Calculated properties

We ran r2SCAN meta-GGA on chromium germanium carbide MAX phase and found that its maximum atomic magnetic moment μ_max is 2.15 Bohr magnetons, its saturation magnetization is 0.00 T, its modulus of the electron spin polarization P(EF) is 0.00 % and its FM stabilisation energy against the most favourable competing order is -61 meV per magnetic atom.

We ran r2SCAN meta-GGA on MnPtAsO6 (P-31c, No. 163) and found that its maximum atomic magnetic moment μ_max is 3.39 Bohr magnetons, its saturation magnetization is 0.51 T and its FM stabilisation energy against the most favourable competing order is 8 meV per magnetic atom.

We ran HSE06 hybrid DFT on charge-disproportionated calcium ferrate(IV) and found that its maximum atomic magnetic moment μ_max is 3.85 Bohr magnetons and its saturation magnetization is 0.88 T. In experiments on CaFeO3 (P21/c), the ordered moment is 3.5 μB (for Fe, the larger of two sites' moments, by neutron diffraction).

When Li4NpO5 (I4/m, No. 87) is calculated with r2SCAN+rVV10, the maximum atomic magnetic moment μ_max is 0.97 Bohr magnetons, the saturation magnetization is 0.00 T and the FM stabilisation energy against the most favourable competing order is -4 meV per magnetic atom.

We ran r2SCAN+rVV10 on vanadium(IV) telluride (VTe2) (C2/m, No. 12) (remark: the magnetic order is undecided) and found that its maximum atomic magnetic moment μ_max is 1.55 Bohr magnetons, its saturation magnetization is 0.20 T, its modulus of the electron spin polarization P(EF) is 57 % and its FM stabilisation energy against the most favourable competing order is 2 meV per magnetic atom.

When Cu2ZnMnIn2O6 (Pc) is calculated with r2SCAN+U, the maximum atomic magnetic moment μ_max is 4.00 Bohr magnetons, the saturation magnetization is 0.00 T and the FM stabilisation energy against the most favourable competing order is -50 meV per magnetic atom.

When NaGdI4 (P2/c) is calculated with r2SCAN meta-GGA, the maximum atomic magnetic moment μ_max is 7.00 Bohr magnetons, the saturation magnetization is 0.00 T and the FM stabilisation energy against the most favourable competing order is -1 meV per magnetic atom.

When BeHfTe (P4/nmm) is calculated with r2SCAN+rVV10, the maximum atomic magnetic moment μ_max is 0.35 Bohr magnetons, the saturation magnetization is 0.00 T, the modulus of the electron spin polarization P(EF) is 0.00 % and the FM stabilisation energy against the most favourable competing order is -6.3 meV per magnetic atom.